Task: estimate the HSE06 result for alpha-Ga2O3.
Answer: net magnetization 0.0 μ_B/atom

Q: What does r²SCAN give for NaEuGdH6 (P3)?
A: The net magnetization is 1.6 μ_B/atom.

Q: What does r²SCAN give for La4Pt3 (R-3c)?
A: The net magnetization is 0.0 μ_B/atom.

Q: What does r²SCAN give for YAl3N4 (Cm)?
A: The net magnetization is 0.0 μ_B/atom.

Task: estimate the r²SCAN result for Ca4In2Te5 (R-3m).
Answer: net magnetization 0.0 μ_B/atom

Q: What does r2SCAN+rVV10 give for Heusler Ni2ZrAl?
A: The net magnetization is 0.0 μ_B/atom.

Q: What does r2SCAN+U give for MgCoTeO6 (P-31c)?
A: The net magnetization is 0.0 μ_B/atom.

Task: estimate the r²SCAN result for La3MnFe8 (R3m).
Answer: net magnetization 1.8 μ_B/atom

Task: estimate the r²SCAN result for ScTaCo2 (P4/mmm).
Answer: net magnetization 0.5 μ_B/atom

Task: estimate the HSE06+D3 result for MgSbSe2I (P2_1/m).
Answer: net magnetization 0.0 μ_B/atom

Task: estimate the r²SCAN result for Ce2Mn3Cu9As7 (P-6).
Answer: net magnetization 0.0 μ_B/atom

Q: What does r²SCAN give for UAsTe (P4/nmm) (+4.5% biaxial strain in the (001) plane, other dimensions held)?
A: The net magnetization is 0.9 μ_B/atom.
In experiments on unstrained UAsTe (I4/mmm), the saturation moment per atom is 0.43 μB (magnetization).

Task: estimate the r²SCAN result for CrRuIr6 (P4/mmm).
Answer: net magnetization 0.0 μ_B/atom

Task: estimate the r2SCAN+rVV10 result for Cs3Ca2PuCl9 (P-3m1).
Answer: net magnetization 0.0 μ_B/atom

Task: estimate the r2SCAN+rVV10 result for Tl2YUS4 (P2/m).
Answer: net magnetization 0.0 μ_B/atom

Q: What does r²SCAN give for Sr2ZrO4 (Pbam)?
A: The net magnetization is 0.0 μ_B/atom.

Task: estimate the r2SCAN+U result for ZnCoP2O7 (C2).
Answer: net magnetization 0.0 μ_B/atom

Task: estimate the r2SCAN+rVV10 result for RuSiO6 (C2).
Answer: net magnetization 0.0 μ_B/atom

Q: What does r2SCAN+U give for CsTl2NpBr8 (P2/m)?
A: The net magnetization is 0.2 μ_B/atom.

Q: What does r2SCAN+rVV10 give for CoV2Te6 (C2/m)?
A: The net magnetization is 0.0 μ_B/atom.

Task: estimate the r²SCAN result for Na3Zn2PtO6 (C2/m).
Answer: net magnetization 0.1 μ_B/atom

Q: What does r²SCAN give for Rb2NpIr3O12 (R-3m)?
A: The net magnetization is 0.0 μ_B/atom.

Q: What does r²SCAN give for Ca2BN2 (I4/mmm)?
A: The net magnetization is 0.2 μ_B/atom.

Task: estimate the r²SCAN result for Gd2Zr2O7 pyrochlore.
Answer: net magnetization 0.0 μ_B/atom